Simulation summary

Crystal  Space group  System  Functional  Result  observed
Ag2HgSbTe4  I-42m  -  MACE-MPA-0 (machine-learned potential)  C44 6.31 GPa; ν_VRH 0.423; polycrystalline P-wave velocity 2.628 km s⁻¹; shear sound speed (polycrystalline) 0.958 km s⁻¹; elastic Debye temperature θD 97.90 K  -
Sc3Pd2Cu  P4/mmm  -  MACE-MPA-0 (machine-learned potential)  C44 41.50 GPa; ν_VRH 0.320; polycrystalline P-wave velocity 4.720 km s⁻¹; shear sound speed (polycrystalline) 2.426 km s⁻¹; elastic Debye temperature θD 309.4 K  -
Hf2KLaO6  P4/mmm  fixed KLaTi2O6 cell  MACE-MPA-0 (machine-learned potential)  C44 76.19 GPa; ν_VRH 0.334; polycrystalline P-wave velocity 7.237 km s⁻¹; shear sound speed (polycrystalline) 3.614 km s⁻¹; elastic Debye temperature θD 524.3 K  -
AlCoNi2  R-3m  -  PET-OMat-S (machine-learned potential)  C44 71.69 GPa; ν_VRH 0.308; polycrystalline P-wave velocity 6.052 km s⁻¹; shear sound speed (polycrystalline) 3.185 km s⁻¹; elastic Debye temperature θD 468.6 K  -
Cl2KRb  Fm-3m  -  LDA  C44 11.10 GPa; ν_VRH 0.278; polycrystalline P-wave velocity 3.873 km s⁻¹; shear sound speed (polycrystalline) 2.146 km s⁻¹; elastic Debye temperature θD 241.3 K  K0.5Rb0.5Cl (alloy, rock salt, Fm-3m): Poisson's ratio = 0.288 (300 K, Hill average from single-crystal constants, resonance), longitudinal speed of sound = 3.393 km/s (300 K, Hill average from single-crystal constants, resonance), transverse speed of sound = 1.851 km/s (300 K, Hill average from single-crystal constants, resonance), Debye temperature = 191 K (300 K, from elastic constants, Hill average from single-crystal constants, resonance)
Al3In4P6Sb  R3m  -  vdW-DF2  C44 27.96 GPa; ν_VRH 0.248; Vickers hardness (empirical model) 4.701 GPa; polycrystalline P-wave velocity 4.983 km s⁻¹; shear sound speed (polycrystalline) 2.884 km s⁻¹; elastic Debye temperature θD 318.2 K  -
VP (vanadium phosphide)  I4_1md  -  PET-OMAD-S (machine-learned potential)  C44 119.7 GPa; ν_VRH 0.236; polycrystalline P-wave velocity 8.029 km s⁻¹; shear sound speed (polycrystalline) 4.719 km s⁻¹; elastic Debye temperature θD 664.0 K  -
PtRuW2  P4/mmm  fixed W2RuNi cell  PET-OMat-S (machine-learned potential)  C44 255.5 GPa; ν_VRH 0.289; polycrystalline P-wave velocity 5.904 km s⁻¹; shear sound speed (polycrystalline) 3.217 km s⁻¹; elastic Debye temperature θD 441.5 K  -
tetragonal hafnium oxide  -  P = 7.5 GPa  PET-OMAD-S (machine-learned potential)  C44 58.62 GPa; ν_VRH 0.311; polycrystalline P-wave velocity 5.823 km s⁻¹; shear sound speed (polycrystalline) 3.052 km s⁻¹; elastic Debye temperature θD 464.6 K  HfO2 (P21/c) at ambient pressure: Debye temperature = 484 K (polycrystal, from elastic constants, from sonic-resonance elastic moduli); HfO2 (phase not stated) at ambient pressure: Poisson's ratio = 0.25 (bulk value)
Al2GaHf  I4/mmm  -  PET-OMat-S (machine-learned potential)  C44 79.10 GPa; ν_VRH 0.226; polycrystalline P-wave velocity 5.232 km s⁻¹; shear sound speed (polycrystalline) 3.112 km s⁻¹; elastic Debye temperature θD 396.3 K  -
PbTe (lead telluride)  P6_3/mmc  -  PET-MAD-S 1.6 (machine-learned potential)  C44 33.24 GPa; ν_VRH 0.281; polycrystalline P-wave velocity 2.888 km s⁻¹; shear sound speed (polycrystalline) 1.594 km s⁻¹; elastic Debye temperature θD 161.0 K  PbTe (Fm-3m): Poisson's ratio = 0.26, Debye temperature = 130 K (calorimetric); PbTe (NaCl type, Fm-3m): longitudinal speed of sound = 2900 m/s; PbTe (rock-salt, Fm-3m): transverse speed of sound = 1610 m/s (ultrasonic)
ORb6Te2  P-3m1  -  GGA-PBEsol  C44 8.41 GPa; maximum zone-centre phonon frequency ω_max of the modelled cell 258.0 cm-1; ν_VRH 0.253; polycrystalline P-wave velocity 2.653 km s⁻¹; shear sound speed (polycrystalline) 1.526 km s⁻¹; elastic Debye temperature θD 152.8 K  -
AsHf4Rh4Sb3  P-43m  -  GGA-PBEsol  C44 73.58 GPa; ν_VRH 0.313; polycrystalline P-wave velocity 4.764 km s⁻¹; shear sound speed (polycrystalline) 2.484 km s⁻¹; elastic Debye temperature θD 307.0 K  -
CuIr3Sr2  R-3m  -  PET-OMat-S (machine-learned potential)  C44 44.48 GPa; ν_VRH 0.304; polycrystalline P-wave velocity 4.010 km s⁻¹; shear sound speed (polycrystalline) 2.129 km s⁻¹; elastic Debye temperature θD 265.0 K  -
Ti2Pd2GeSi  R3m  -  SevenNet-l3i5 (machine-learned potential)  C44 35.11 GPa; ν_VRH 0.373; polycrystalline P-wave velocity 5.375 km s⁻¹; shear sound speed (polycrystalline) 2.417 km s⁻¹; elastic Debye temperature θD 313.6 K  -
TiNbAlC  P-6m2  -  PET-OMAD-S (machine-learned potential)  C44 113.8 GPa; ν_VRH 0.210; polycrystalline P-wave velocity 7.307 km s⁻¹; shear sound speed (polycrystalline) 4.428 km s⁻¹; elastic Debye temperature θD 605.6 K  -
AgLa2Sr  P4mm  -  PET-OMat-S (machine-learned potential)  C44 16.76 GPa; ν_VRH 0.248; polycrystalline P-wave velocity 2.668 km s⁻¹; shear sound speed (polycrystalline) 1.544 km s⁻¹; elastic Debye temperature θD 155.5 K  -
H6InNaRu  P312  -  MACE-MPA-0 (machine-learned potential)  C44 14.12 GPa; ν_VRH 0.316; polycrystalline P-wave velocity 4.688 km s⁻¹; shear sound speed (polycrystalline) 2.431 km s⁻¹; elastic Debye temperature θD 361.3 K  -
ZrSiC2  P63mc  -  PET-OMAD-S+D3(BJ) (machine-learned potential)  C44 28.99 GPa; ν_VRH 0.351; polycrystalline P-wave velocity 7.252 km s⁻¹; shear sound speed (polycrystalline) 3.477 km s⁻¹; elastic Debye temperature θD 495.5 K  -
Al2LaPd5  I4/mmm  -  PET-MAD-S 1.6 (machine-learned potential)  C44 43.67 GPa; ν_VRH 0.329; polycrystalline P-wave velocity 4.392 km s⁻¹; shear sound speed (polycrystalline) 2.216 km s⁻¹; elastic Debye temperature θD 290.4 K  -
AgPt  P4/nmm  -  PET-OMAD-S (machine-learned potential)  C44 59.82 GPa; ν_VRH 0.344; polycrystalline P-wave velocity 3.932 km s⁻¹; shear sound speed (polycrystalline) 1.916 km s⁻¹; elastic Debye temperature θD 256.0 K  -
As3Ga3InSb  P3m1  -  LDA  C44 28.79 GPa; ν_VRH 0.272; Vickers hardness (empirical model) 5.142 GPa; polycrystalline P-wave velocity 4.418 km s⁻¹; shear sound speed (polycrystalline) 2.471 km s⁻¹; elastic Debye temperature θD 280.2 K  -
LuNaTe2  R-3m  -  MACE-MPA-0 (machine-learned potential)  C44 15.62 GPa; ν_VRH 0.233; polycrystalline P-wave velocity 2.996 km s⁻¹; shear sound speed (polycrystalline) 1.766 km s⁻¹; elastic Debye temperature θD 185.2 K  -
LiTaRuSi  F-43m  -  GGA-PBEsol  C44 138.5 GPa; ν_VRH 0.290; polycrystalline P-wave velocity 5.830 km s⁻¹; shear sound speed (polycrystalline) 3.170 km s⁻¹; elastic Debye temperature θD 443.1 K  -